Pd2TeSeS2 (P1), -1% biaxial strain in the (001) plane
functional: hybrid DFT (HSE06)
theoretical direct band gap: 1.731 eV

rock-salt YN (Fm-3m), -1.5% uniaxial strain along [001]
functional: GW (G0W0@HSE06)
theoretical direct band gap: 1.558 eV
observed: unstrained YN (Fm-3m): smallest direct gap = 1.45 eV (powder, optical absorption edge)

In<sub>2</sub>Al<sub>2</sub>PAs<sub>3</sub> (#156)
functional: TASK
theoretical direct band gap: 1.721 eV

CaZn<sub>2</sub>PCl<sub>3</sub> (#6)
functional: GW (G0W0@HSE06)
theoretical direct band gap: 3.795 eV

GeCl<sub>2</sub>Br<sub>2</sub> (#15), at 3 gigapascals
functional: HSE06+D3
theoretical direct band gap: 4.616 eV

C<sub>24</sub>H<sub>16</sub>S<sub>2</sub> (#14), at 0.5 gigapascals
functional: r²SCAN+D3(BJ)-ATM
theoretical direct band gap: 1.970 eV

beta-quartz SiO<sub>2</sub>
functional: hybrid DFT (HSE06)
theoretical direct band gap: 7.699 eV
observed: SiO2 (P42/mnm): optical gap = 8.75 eV (single crystal, 290 K, optical absorption threshold)

BeZn<sub>3</sub>S<sub>2</sub>Se<sub>2</sub> (#35), biaxially strained by -0.5% in the (001) plane
functional: hybrid DFT (HSE06)
theoretical direct band gap: 3.276 eV

BeZnS2 (I-42d)
functional: mBEEF
theoretical direct band gap: 3.952 eV

K<sub>2</sub>InF<sub>5</sub> (#123)
functional: r²SCANh
theoretical direct band gap: 6.604 eV

Sr2PI (R-3m), on the lattice of Sr2AsI
functional: RS-DDH
theoretical direct band gap: 3.029 eV

MgGeO<sub>3</sub> (#12)
functional: DFT-PBEsol
theoretical direct band gap: 2.861 eV
observed: MgGeO3 (Pbca): optical gap = 5.68 eV (polycrystal, 295 K, diffuse reflectance)